Calculated properties

[r2SCAN] tetragonal Co8Ge (space group I4/mmm): elastic shear modulus = 85.4 GPa, modulus of elasticity in tension = 223 GPa, Poisson ratio = 0.31, crystal density = 9.00 g/cm³, B = 191 GPa, AU = 1.5
[r2SCAN+rVV10] tetragonal Ba6Bi3O2 (space group I4/mmm): elastic shear modulus = 14 GPa, modulus of elasticity in tension = 37 GPa
[r2SCAN] tetragonal La2YGa2 (space group P4/mbm): elastic shear modulus = 29.3 GPa, modulus of elasticity in tension = 74.4 GPa, Poisson ratio = 0.27, crystal density = 5.85 g/cm³, B = 53.3 GPa, AU = 0.51
[r2SCAN] Co24Pt5 (space group I-43m): elastic shear modulus = 68 GPa, modulus of elasticity in tension = 185 GPa
[r2SCAN] orthorhombic Na5MnS4 (space group Pmmn): elastic shear modulus = 9.4 GPa, modulus of elasticity in tension = 25.5 GPa, Poisson ratio = 0.36, crystal density = 2.04 g/cm³, B = 29.9 GPa, AU = 2.4
[r2SCAN] tetragonal Y5In2Bi (space group I4/mcm): elastic shear modulus = 28.8 GPa, modulus of elasticity in tension = 74.1 GPa, Poisson ratio = 0.29, crystal density = 6.28 g/cm³, B = 57.4 GPa, AU = 2.0
[r2SCAN] TiFe3Co4 (space group P4/mmm): elastic shear modulus = 110 GPa, modulus of elasticity in tension = 276 GPa
[r2SCAN+rVV10] monoclinic Y(SH)2Cl (space group P2_1/m): elastic shear modulus = 13 GPa, modulus of elasticity in tension = 33 GPa
[r2SCAN] rhombohedral Hf2ZrMn9 (space group R-3m): elastic shear modulus = 74.6 GPa, modulus of elasticity in tension = 171 GPa, Poisson ratio = 0.15, crystal density = 8.34 g/cm³, B = 80.2 GPa, AU = 0.05
[r2SCAN] rhombohedral ordered BaPd3As0.5P0.5 (space group R-3m): elastic shear modulus = 28.1 GPa, modulus of elasticity in tension = 76.9 GPa, Poisson ratio = 0.37, crystal density = 8.06 g/cm³, B = 96.4 GPa, AU = 0.76
[r2SCAN] CaCu5-type LaNi5: elastic shear modulus = 62.2 GPa, modulus of elasticity in tension = 164 GPa, Poisson ratio = 0.31, crystal density = 8.56 g/cm³, B = 146 GPa, AU = 0.20 [measured: shear modulus = 59.2 GPa (ultrasound), Young's modulus = 162.8 GPa (0 K, resonant ultrasound), Poisson's ratio = 0.31 (ultrasound), density = 8.3 g/cm³ (298 K, as-cast), bulk modulus = 127 GPa (hexagonal)]
[r2SCAN+rVV10] RbInO2 (space group P3121): elastic shear modulus = 24 GPa, modulus of elasticity in tension = 64 GPa
[r2SCAN] CdBeO2 (space group I-42d): elastic shear modulus = 61.1 GPa, modulus of elasticity in tension = 162 GPa, Poisson ratio = 0.32, crystal density = 6.15 g/cm³, B = 145 GPa, AU = 1.8
[r2SCAN] monoclinic Na3Mg2NpS6 (space group C2/m): elastic shear modulus = 28.9 GPa, modulus of elasticity in tension = 72.8 GPa, Poisson ratio = 0.26, crystal density = 3.67 g/cm³, B = 49.9 GPa, AU = 0.09
[r2SCAN+rVV10] monoclinic C6H6N4S2 (space group P2_1/c): elastic shear modulus = 9.0 GPa, modulus of elasticity in tension = 23.4 GPa, Poisson ratio = 0.30, crystal density = 1.76 g/cm³, B = 18.7 GPa, AU = 4.3
[r2SCAN] monoclinic Hf2Al3Si2 (space group C2/m): elastic shear modulus = 65.6 GPa, modulus of elasticity in tension = 169 GPa, Poisson ratio = 0.29, crystal density = 7.18 g/cm³, B = 130 GPa, AU = 0.66
[r2SCAN] tetragonal La3NiIn11 (space group P4/mmm): elastic shear modulus = 30.6 GPa, modulus of elasticity in tension = 78.5 GPa, Poisson ratio = 0.28, crystal density = 7.56 g/cm³, B = 59.5 GPa, AU = 0.09
[r2SCAN] tetragonal Mg4AuSn3 (space group P4/mmm): elastic shear modulus = 12.2 GPa, modulus of elasticity in tension = 34.0 GPa, Poisson ratio = 0.40, crystal density = 6.13 g/cm³, B = 55.9 GPa, AU = 0.16
[r2SCAN] Ti2PdZn5 (space group I4/mmm): elastic shear modulus = 58.2 GPa, modulus of elasticity in tension = 151 GPa, Poisson ratio = 0.29, crystal density = 7.52 g/cm³, B = 122 GPa, AU = 1.2
[r2SCAN] cubic RhSbS (space group P2_13): elastic shear modulus = 81.0 GPa, modulus of elasticity in tension = 201 GPa, Poisson ratio = 0.24, crystal density = 7.63 g/cm³, B = 131 GPa, AU = 0.20 [measured: density = 7.79 g/cm³ (pyrite type, 298 K, ordered, X-ray density)]
[r2SCAN] tetragonal LiGe (space group I4_1/a): elastic shear modulus = 27.8 GPa, modulus of elasticity in tension = 69.0 GPa, Poisson ratio = 0.24, crystal density = 3.87 g/cm³, B = 44.7 GPa, AU = 0.41 [measured: density = 3.75 g/cm³]
[r2SCAN] hexagonal Zr5Sb4 (space group P6_3/mcm): elastic shear modulus = 50.9 GPa, modulus of elasticity in tension = 133 GPa, Poisson ratio = 0.30, crystal density = 7.82 g/cm³, B = 113 GPa, AU = 0.20
[r2SCAN] rhombohedral Ca2Pd3In (space group R-3m): elastic shear modulus = 34.4 GPa, modulus of elasticity in tension = 91.3 GPa, Poisson ratio = 0.33, crystal density = 7.03 g/cm³, B = 87.4 GPa, AU = 0.86
[r2SCAN] Ba2Ir2Ge2B (space group C2/m): elastic shear modulus = 32.3 GPa, modulus of elasticity in tension = 82.4 GPa, Poisson ratio = 0.28, crystal density = 8.24 g/cm³, B = 59.7 GPa, AU = 0.73
[r2SCAN+rVV10] AuO (space group C2/m): elastic shear modulus = 15.2 GPa, modulus of elasticity in tension = 42.1 GPa, Poisson ratio = 0.39, crystal density = 11.9 g/cm³, B = 39.2 GPa, AU = 29
[r2SCAN] orthorhombic MgFeIn4 (space group Pmma): elastic shear modulus = 16.0 GPa, modulus of elasticity in tension = 43.6 GPa, Poisson ratio = 0.36, crystal density = 6.77 g/cm³, B = 50.6 GPa, AU = 2.1
[r2SCAN+rVV10] Rb3TeF (space group Pm-3m): elastic shear modulus = 14.1 GPa, modulus of elasticity in tension = 35.0 GPa, Poisson ratio = 0.24, crystal density = 4.09 g/cm³, B = 22.5 GPa, AU = 0.22
[r2SCAN] tetragonal SmNi4Sn2 (space group I4/mcm): elastic shear modulus = 34.2 GPa, modulus of elasticity in tension = 94.7 GPa, Poisson ratio = 0.38, crystal density = 9.10 g/cm³, B = 136 GPa, AU = 4.1
[r2SCAN] YAgAu (space group Cmcm): elastic shear modulus = 33.6 GPa, modulus of elasticity in tension = 90.1 GPa, Poisson ratio = 0.34, crystal density = 10.4 g/cm³, B = 92.5 GPa, AU = 1.2
[r2SCAN] orthorhombic ScHfIr (space group Pnma): elastic shear modulus = 38.3 GPa, modulus of elasticity in tension = 104 GPa, Poisson ratio = 0.36, crystal density = 11.5 g/cm³, B = 126 GPa, AU = 0.20
[r2SCAN] orthorhombic La2CuAu3 (space group Pmm2): elastic shear modulus = 16.5 GPa, modulus of elasticity in tension = 46.4 GPa, Poisson ratio = 0.41, crystal density = 11 g/cm³, B = 76.6 GPa, AU = 1.2
[r2SCAN] HfIrGa2 (space group Cmcm): elastic shear modulus = 63.3 GPa, modulus of elasticity in tension = 169 GPa, Poisson ratio = 0.33, crystal density = 12.9 g/cm³, B = 163 GPa, AU = 1.3